At the r²SCAN, harmonic, at constant volume level, thiospinel ZnCo2S4 shows a constant-volume heat capacity at 298 K (r2SCAN, harmonic approximation) of 149.1 J/(mol K). According to PBEsol, quasi-harmonic to first order, at constant pressure, with the electrons' part, if any, Li4ZnP2 in R-3m has a C_p at 300 K (PBEsol) of 154.7 J/(mol K). At the DFT (PBEsol) level, sodium telluride (Na2Te) in Fm-3m shows a lowest zone-centre optic mode frequency (negative when imaginary) of 137.5 cm⁻¹, an orientation-averaged linear thermal expansion coefficient α_L(300 K) of 27.00 ppm/K, a thermodynamic Grüneisen parameter γ_th at 300 K of 1.297, an isobaric heat capacity C_p at T = 300 K of 74.88 J/(mol K) and an entropy at 298.15 K of 124.83 J/(mol K). As measured, it has a heat capacity of 77.3 J/(mol K) (C1 type, 298.15 K). At the PET-OMAD-S (machine-learned potential) level, chalcopyrite zinc tin arsenide (ZnSnAs2) shows a lowest zone-centre optic mode frequency (negative when imaginary) of 58.15 cm⁻¹, an orientation-averaged linear thermal expansion coefficient α_L(300 K) of 6.270 ppm/K, a thermodynamic Grüneisen parameter γ_th at 300 K of 0.698, an isobaric heat capacity C_p at T = 300 K of 94.92 J/(mol K) and an entropy at 298.15 K of 148.64 J/(mol K). In experiments on it, the heat capacity is 96.4 J/(mol K) and the standard entropy is 163.7 J/(mol K). At the PBEsol, quasi-harmonic to first order, at constant pressure, with the electrons' part, if any level, ScNb5Ga2Si2 in Amm2 shows a C_p at 300 K (PBEsol) of 229 J/(mol K). According to DFT (PBEsol), MgSe in Cmc21 has an orientation-averaged linear thermal expansion coefficient α_L(300 K) of 3.757 ppm/K, a thermodynamic Grüneisen parameter γ_th at 300 K of 0.370, an isobaric heat capacity C_p at T = 300 K of 46.06 J/(mol K) and an entropy at 298.15 K of 66.96 J/(mol K). Experimentally, MgSe (phase not stated) has a standard entropy of 62.8 J/(mol K) (298 K). Experimentally, MgSe (rock salt, Fm-3m) has a heat capacity of 47.98 J/(mol K) (298 K). At the PET-OMat, quasi-harmonic to first order, at constant pressure (on a structure that the potential relaxed and DFT didn't) level, Zn2NiGeO5 in Cm shows a constant-pressure heat capacity at 300 K from a machine-learning potential of 184.5 J/(mol K). At the DFT (PBE) level, zinc-blende indium(III) phosphide (InP) in F-43m shows an orientation-averaged linear thermal expansion coefficient α_L(300 K) of 5.655 ppm/K, a thermodynamic Grüneisen parameter γ_th at 300 K of 0.706, an isobaric heat capacity C_p at T = 300 K of 45.68 J/(mol K) and an entropy at 298.15 K of 65.56 J/(mol K). When it is measured, the linear thermal expansion coefficient is 4.75 10⁻⁶/K (288 to 923 K), the Grüneisen parameter is 0.6 (high-temperature value, thermal expansion), the heat capacity is 46.95 J/(mol K) (298 K) and the standard entropy is 14.28 cal/(mol K) (298 K). At the r²SCAN, quasi-harmonic to first order, at constant pressure, with the electrons' part, if any level, CsKMg2F6 in Pm-3m shows a constant-pressure heat capacity C_p at 300 K computed with the r2SCAN functional of 227 J/(mol K). At the PET-OMAD-S (machine-learned potential) level, wurtzite zinc(II) sulfide (ZnS) in P6_3mc shows a lowest zone-centre optic mode frequency (negative when imaginary) of 71.43 cm⁻¹, an orientation-averaged linear thermal expansion coefficient α_L(300 K) of 8.506 ppm/K, an in-plane (⊥ c) coefficient of linear thermal expansion at 300 K of 8.646 ppm/K, a linear thermal expansion coefficient parallel to the c axis at 300 K of 8.227 ppm/K, a thermodynamic Grüneisen parameter γ_th at 300 K of 0.984 and an isobaric heat capacity C_p at T = 300 K of 45.34 J/(mol K). As measured, ZnS (P63mc) has a linear thermal expansion coefficient of 6.2 10⁻⁶/K (wurtzite 2H, 298 K, average coefficient). As measured, ZnS (F-43m) has a heat capacity of 44.8 J/(mol K) (300 K, multispectral grade, hot isostatically pressed). As measured, ZnS (phase not stated) has a Grüneisen parameter of 0.76 (298 K). At the DFT (PBEsol) level, zinc-blende indium(III) arsenide (InAs) (1.5 GPa) shows an orientation-averaged linear thermal expansion coefficient α_L(300 K) of 3.491 ppm/K, a thermodynamic Grüneisen parameter γ_th at 300 K of 0.463, an isobaric heat capacity C_p at T = 300 K of 47.46 J/(mol K) and an entropy at 298.15 K of 77.80 J/(mol K). Experiment gives InAs (F-43m) at ambient pressure a linear thermal expansion coefficient of 4.7 10⁻⁶/K (300 K), a Grüneisen parameter of 0.54 (298 K) and a standard entropy of 75.7 J/(mol K) (single crystal, 298 K). Experiment gives InAs (cubic, F-43m) at ambient pressure a heat capacity of 47.78 J/(mol K). According to DFT (PBEsol), rock-salt titanium mononitride (TiN) in Fm-3m (7.5 GPa) has an orientation-averaged linear thermal expansion coefficient α_L(300 K) of 5.770 ppm/K, a thermodynamic Grüneisen parameter γ_th at 300 K of 1.749, an isobaric heat capacity C_p at T = 300 K of 36.40 J/(mol K) and an entropy at 298.15 K of 28.30 J/(mol K). As measured, TiN (Fm-3m) at ambient pressure has a heat capacity of 36.2 J/(mol K). As measured, TiN (cubic, Fm-3m) at ambient pressure has a linear thermal expansion coefficient of 9.35 10⁻⁶/K and a standard entropy of 30 J/(mol K) (298 K).